Calculated properties

Within HSE, K2MoOCl5 (I4mm) is found to have a calculated band gap of 2.99 eV. Cu5Zn (P-62m) was studied in r²SCAN (remark: metallic, and in good metals electrons carry most of the heat), where its bulk over shear modulus equals 2.92, its longitudinal sound speed equals 4.98 km/s, its transverse sound speed equals 2.41 km/s, its mean sound speed equals 2.71 km/s, its Debye temperature equals 355 K and its minimum lattice thermal conductivity equals 1.1 W/(m K). CsRbK2BeAs2 (R3m) was studied in B1WC, where its volume equals 36.9 Å³/atom. C2 Hf3 In2 Zr1 (P-6m2, #187) was studied in GGA-PBEsol, where its formation energy equals -0.79 eV/atom. Ga4 La3 Si6 (P-3m1, #164) was studied in r²SCAN, where its colour CIELAB (L*) equals 75, its colour CIELAB (a*) equals 2, its colour CIELAB (b*) equals -2 and its colour CIELAB (C*) equals 3. Within HSE, Co1 Ge2 Ni2 W1 (P4mm, #99) (on the lattice of WPdNi2Ge2) is found to have a magnetic moment of 0.49 μB/atom. Within r²SCAN, Er6Zn23Ge (Fm-3m) is found to have a states at the Fermi level per eV per atom of its element (Er 5d) of 0.80, a states at the Fermi level per eV per atom of its element (Zn 3d) of 0.009, a states at the Fermi level per eV per atom of its element (Ge 4s) of 0.007 and a states at the Fermi level per eV per atom of its element (Ge 4p) of 0.24. amorphous Sn62Zn38 oxide was studied in r²SCAN with HSE06's shift (remark: a learned potential made the glass), where its refractive index at 633 nm equals 2.063. ordered Mg<sub>0.5</sub>Hg<sub>0.5</sub>S (R3m, #160) (at 4 GPa) was studied in GGA-PBEsol, where its lowest optical phonon at the zone centre (negative if imaginary) equals 30.99 cm⁻¹, its mean lattice thermal conductivity at 300 K equals 1.615 W/(m K), its lattice thermal conductivity across the c axis at 300 K equals 2.151 W/(m K), its lattice thermal conductivity along the c axis at 300 K equals 0.542 W/(m K) and its mean lattice thermal conductivity at 300 K with a single isotope of each element equals 1.625 W/(m K). The (213) surface of kesterite Cu2ZnSnSe4 (I-4) was studied in r²SCAN+rVV10, where its surface energy equals 0.61 J/m2. Au(111) [Fm-3m] on top of TiO<sub>2</sub>(101) [I4<sub>1</sub>/amd], coincidence cell 2 was studied in r²SCAN+rVV10, where its shortest distance across equals 2.49 Å and its interface dipole equals 0.110 eV. Within HSE, Ba2 Pa1 S6 Tl3 (C2/m, #12) is found to have a calculated band gap of 2.67 eV. Ga2 In1 Sc6 (Immm, #71) was studied in r²SCAN, where its states at the Fermi level per eV per atom of its element (Sc 3d) equals 0.85, its states at the Fermi level per eV per atom of its element (In 5s) equals 0.010, its states at the Fermi level per eV per atom of its element (In 5p) equals 0.079, its states at the Fermi level per eV per atom of its element (Ga 4s) equals 0.010 and its states at the Fermi level per eV per atom of its element (Ga 4p) equals 0.17. Li1 Pr1 Sn1 (P6<sub>3</sub>mc, #186) was studied in r²SCAN, where its rms displacement at 298 K (Li, c) equals 0.223 Å, its rms displacement at 298 K (Li, perpendicular to c) equals 0.111 Å, its rms displacement at 298 K (Pr, c) equals 0.085 Å, its rms displacement at 298 K (Pr, perpendicular to c) equals 0.101 Å, its rms displacement at 298 K (Sn, c) equals 0.108 Å and its rms displacement at 298 K (Sn, perpendicular to c) equals 0.085 Å. Cu3 Te4 V1 (I-4c2, #120) was studied in HSE, where its calculated least direct gap equals 0.70 eV. Within r²SCAN, P2 Pd13 (P-1, #2) is found to have a resistivity times mean free path along worst axis of 24.1 ×10⁻¹⁶ Ω m². Ir1 P1 Sb1 (P2<sub>1</sub>/c, #14) was studied in r²SCAN, where its rms displacement along one axis at 0 K (Ir) equals 0.025 Å, its rms displacement along one axis at 0 K (Sb) equals 0.031 Å and its rms displacement along one axis at 0 K (P) equals 0.041 Å. Within r²SCAN shifted to the HSE06 gap, Sm2Sn2O7 (Fd-3m) (remark: 4f levels left out) is found to have a refractive index at long wavelengths of 1.96, an electronic permittivity of 3.85, a refractive index at 589 nm of 1.99, a Abbe number of 41, an onset of direct absorption at 1 per μm of 5.08 eV and a calculated onset above band gap of 0.57 eV. Pd4 Pt5 Sn4 (I4/m, #87) was studied in r²SCAN, where its volume equals 16.8 Å³/atom. C<sub>10</sub>H<sub>7</sub>Cl<sub>2</sub>NO (P-1, #2) was studied in r²SCAN+rVV10, where its volume equals 10.7 Å³/atom. Measurements on it find a volume of 11.49 Å³/atom (290 K, diffraction). Within r²SCAN+rVV10, Pd(111) [Fm-3m] on top of Ba<sub>3</sub>P<sub>2</sub>O<sub>8</sub>(0001) [R-3m], coincidence cell 2 is found to have a shortest distance across of 2.97 Å and an interface dipole of 1.80 eV. Within r²SCAN+U and HSE06, O8 Ti1 V3 (Cc, #9) is found to have a largest longitudinal e of 0.47 C/m², a largest longitudinal d of 3.1 pC/N, a largest shear d of 4.1 pC/N, a size of hydrostatic d of 1.2 pC/N, a largest longitudinal g of 17.2 mV m/N and a largest thickness coupling k2 of 0.5 %. C on O's site next to Hf on Zr's site in monoclinic ZrO2 (P21/c) was studied in HSE, where its net spin moment (charge +4) equals 0 μB, its net spin moment (charge +3) equals 1 μB, its net spin moment (charge +1) equals 1 μB and its net spin moment (charge -2) equals 0 μB. Co2 Ge1 La6 (Immm, #71) was studied in r²SCAN, where its formation energy equals -0.22 eV/atom.